First-principles data

Q: What does r²SCAN give for LaMoN3 (space group R3c)?
A: The n_o is 3.622 and the n_c is 3.022.

Q: What does r²SCAN give for BaAu2SiSe3S (space group P1)?
A: The refractive index with the optical electric field at polar angle 30° from the z-axis and azimuthal angle 86° from the x-axis is 2.438, the refractive index with the optical electric field at polar angle 60° from the z-axis and azimuthal angle −84° from the x-axis is 2.541 and the refractive index with the optical electric field at polar angle 86° from the z-axis and azimuthal angle −177° from the x-axis is 2.719.

Task: estimate the r²SCAN result for InAlP2 (space group P-4m2).
Answer: n_o 2.882 and n_c 2.902
In experiments on InAlP2 (alloy, F-43m), the refractive index is 2.9251 (film, at 1735.21 nm, spectroscopic ellipsometry at 1.735 µm).

Task: estimate the r²SCAN result for ZnBeTe2 (space group P-4m2).
Answer: n_o 2.707 and n_c 2.723

Q: What does r²SCAN give for Ga2AlAsSe3 (space group Cm)?
A: The refractive index with the optical electric field at polar angle 72° from the z-axis and azimuthal angle 0° from the x-axis is 2.674, the refractive index with the optical electric field at polar angle 18° from the z-axis and azimuthal angle 180° from the x-axis is 2.705 and the refractive index for light polarized along the b axis is 2.738.

Task: estimate the r²SCAN result for BiCuMo2O8 (space group P1).
Answer: refractive index with the optical electric field at polar angle 30° from the z-axis and azimuthal angle −89° from the x-axis 2.375, refractive index with the optical electric field at polar angle 78° from the z-axis and azimuthal angle 24° from the x-axis 2.786 and refractive index with the optical electric field at polar angle 64° from the z-axis and azimuthal angle 121° from the x-axis 2.958

Q: What does r²SCAN give for MgZn3Se4 (space group I-42m)?
A: The n_o is 2.401 and the n_c is 2.398.

Q: What does r2SCAN and r2SCAN+rVV10 give for alpha-mercury sulfide?
A: The n_o is 2.659 and the n_c is 2.965.
Measurements on HgS (P3221) find a refractive index of 2.9413 (rhombohedral, single crystal, at 589 nm, in the basal plane, 298 K) and a refractive index of 3.201 (cinnabar, at 589 nm, along c, 293 K).

Task: estimate the r²SCAN result for AgInGeTe4 (space group I-4).
Answer: n_o 3.336 and n_c 3.344

Q: What does r²SCAN give for aluminum phosphate (space group P21)?
A: The refractive index with the optical electric field at polar angle 48° from the z-axis and azimuthal angle 180° from the x-axis is 1.446, the refractive index with the optical electric field at polar angle 42° from the z-axis and azimuthal angle 0° from the x-axis is 1.448 and the refractive index for light polarized along the b axis is 1.449.
Experimentally, AlPO4 (P3221) has a refractive index of 1.5235 (at 589 nm, in the basal plane, mineralogical optical data).

Q: What does r²SCAN give for RbGeIO6 (space group P312)?
A: The n_o is 1.766 and the n_c is 1.538.

Q: What does r²SCAN give for Na4MgSi2Se6 (space group C2)?
A: The refractive index with the optical electric field at polar angle 23° from the z-axis and azimuthal angle 0° from the x-axis is 2.104, the refractive index with the optical electric field at polar angle 67° from the z-axis and azimuthal angle 180° from the x-axis is 2.163 and the refractive index for light polarized along the b axis is 2.232.

Task: estimate the r2SCAN and r2SCAN+rVV10 result for Ag6TaVS8 (space group P-4m2).
Answer: n_o 2.233 and n_c 2.232

Task: estimate the r²SCAN result for CdZnTe2 (space group Cm).
Answer: refractive index for light polarized along the b axis 2.729, refractive index with the optical electric field at polar angle 35° from the z-axis and azimuthal angle 180° from the x-axis 2.737 and refractive index with the optical electric field at polar angle 55° from the z-axis and azimuthal angle 0° from the x-axis 2.759

Task: estimate the r²SCAN result for phospham (space group P212121).
Answer: refractive index for light polarized along the a axis 1.936, refractive index for light polarized along the b axis 1.826 and n_c 1.874

Q: What does r²SCAN give for HgAsP (space group R3m)?
A: The n_o is 3.790 and the n_c is 3.225.